Simulation summary

When wurtzite-stannite Cu₂CdSiS₄ (-0.75% uniaxial strain parallel to [010]) is calculated with r²SCAN, the lowest optical phonon at the zone centre (negative if imaginary) is 51.02 cm⁻¹, the mean electronic relative permittivity is 6.739 and the long-wavelength refractive index (mean over directions) is 2.596. When CuAlBr₃Cl (P1) is calculated with HSE, the calculated least direct gap is 4.30 eV and the calculated band gap with spin-orbit coupling is 4.25 eV. In the lab, CuAlBr3Cl (alloy, P-42c) shows an optical gap of 4.39 eV (diffuse reflectance onset). When interstitial W in zinc blende gallium monoarsenide (under the most favorable growth conditions for the defect) is calculated with r²SCAN with HSE06 band edges, the formation energy with Fermi level at valence band top (charge +4) is 4.95 eV, the formation energy with Fermi level at valence band top (charge +2) is 3.96 eV, the formation energy with Fermi level at valence band top (charge +1) is 4.32 eV and the formation energy with Fermi level at valence band top (charge 0) is 5.17 eV. We ran r²SCAN on CuBSeS (Cc) (at T = 600 K) and found that its median free path (heat carriers) is 57 nm, its median speed (heat carriers) is 3.2 km/s and its median lifetime (heat carriers) is 16 ps. When a Ga-on-Ge antisite in Ga₂GeO₅ (Cmcm) is calculated with DD-RSH-CAM, the transition level above valence band (+2/+1) is 1.94 eV, the transition level below conduction band (+2/+1) is 4.17 eV, the transition level above valence band (+1/-1) is 2.34 eV and the transition level below conduction band (+1/-1) is 3.78 eV. When Cd₄TaNbN₆ (C2) is calculated with PET-OMat-S (machine-learned potential), the volume is 15 Å³/atom. We ran N12-SX on a nanosheet of Ge₂SeTe (under an in-plane biaxial strain of -1.5%) (remark: doubtful: it relaxed to a cell whose proportions differ from the given one's by over 8%) and found that its calculated band gap is 0.9 eV. We ran r²SCAN with spin–orbit coupling on YMnNiSi2 (I-4m2) and found that its orbital moments (spins along c, Ni) is 0.022 μB and its orbital moments (spins along a, Ni) is 0.027 μB. We ran r²SCAN shifted to the HSE06 gap on Y₂ZrO₅ (Pnma) and found that its refractive index at long wavelengths is 2.09, its electronic permittivity is 4.35, its refractive index at 589 nm is 2.12, its birefringence at long wavelengths is 0.048, its birefringence at 589 nm is 0.051 and its Abbe number is 44. When RaPtTeO₆ (P312) is calculated with r²SCAN, the electrons per atom (filled shells, Pt 5d) is 7.6, the band centre from the valence band top (filled shells, Pt 5d) is -3.37 eV, the electrons per atom (filled shells, Te 5s) is 0.8, the band centre from the valence band top (filled shells, Te 5s) is -9.88 eV, the electrons per atom (filled shells, Te 5p) is 1.3 and the band centre from the valence band top (filled shells, Te 5p) is -5.81 eV. When a neutral Ga-on-As antisite (site 3 of 3) in Ga₆PAs₅ (P4̄m2) (24 atoms per supercell, pure elements as reference) is calculated with WC (remark: doubtful: it includes the strain energy of another functional's geometry), the formation energy is 2.0 eV. We ran r²SCAN on Sr₂CaPt₄Sb₃ (P4̄m2) and found that its field gradient Vzz (Sr) is 1.82 ×10²¹ V/m², its field gradient's asymmetry (Sr) is 0.23, its quadrupole coupling size (Sr) is 13.4 MHz, its highest NQR line (Sr) is 2.23 MHz, its field gradient Vzz (Ca) is 2.80 ×10²¹ V/m² and its field gradient's asymmetry (Ca) is 0.00. When a K₅Ag₆TbCu₂F₃₂(100) slab (C2) is calculated with r²SCAN (remark: perhaps lowered by a distortion), the surface energy is 0.4 J/m2. When Ca4Th3UN8 (R-3m) is calculated with r²SCAN, the field gradient Vzz (Th) is 36.9 ×10²¹ V/m², the field gradient's asymmetry (Th) is 0.29, the quadrupole coupling size (Th) is 2775 MHz and the highest NQR line (Th) is 820 MHz. When CaCd2Cl6 (R3) is calculated with r²SCAN+rVV10, the mean Bader charge (Ca) is 1.60 e, the mean Bader charge (Cd) is 1.23 e and the mean Bader charge (Cl) is -0.68 e. When Sc₄W₃S (Cmmm) is calculated with HSE, the density of states within about 0.2 eV of the Fermi level is 0.454 states/eV per atom. When In2Te3 (Imm2) is calculated with HSE06 with spin–orbit coupling, the undoped Seebeck coefficient (a, 600 K) is -170 μV/K, the undoped Seebeck coefficient (a, 900 K) is -116 μV/K, the undoped Seebeck coefficient (b, 600 K) is -806 μV/K, the undoped Seebeck coefficient (b, 900 K) is -636 μV/K, the undoped Seebeck coefficient (c, 600 K) is -556 μV/K and the undoped Seebeck coefficient (c, 900 K) is -419 μV/K. When ZrRu₃Ga₂ (P4/mmm) is calculated with r²SCAN, the quadrupole coupling size (Ga) is 7.14 MHz and the highest NQR line (Ga) is 3.57 MHz. When Zr₂Co₂SnTe (I4̄2d) (temperature: 300) is calculated with r²SCAN+rVV10, the lattice thermal conductivity along c at 300 K by the Boltzmann equation in r2SCAN is 17.49 W/(m K). We ran TASK on Mn₄VFeSn₂N₂ (I4/mmm) (using the Mn₄VFeGe₂N₂ cell parameters) (remark: doubtful) and found that its net magnetic moment is 1.2 μB/atom. When Cs₂Al₂N₂S (C2/m) is calculated with TM, the formation energy is -0.8 eV/atom. When K4PaU3O12 (Im-3m) is calculated with r²SCAN+U, the sizes of spin moments (with spin-orbit coupling, U) is 0.86 μB. When caesium lead bromide (Cmcm) (-2% uniaxial strain parallel to [100]) is calculated with N12, the energy relative to the unstrained cell is 1.214 meV/atom and the uniaxial stress, positive in tension is -0.427 GPa. We ran r²SCAN on Ti₁₂PtSn₃ (Pmmm) and found that its net magnetic moment is 0.1 μB/atom.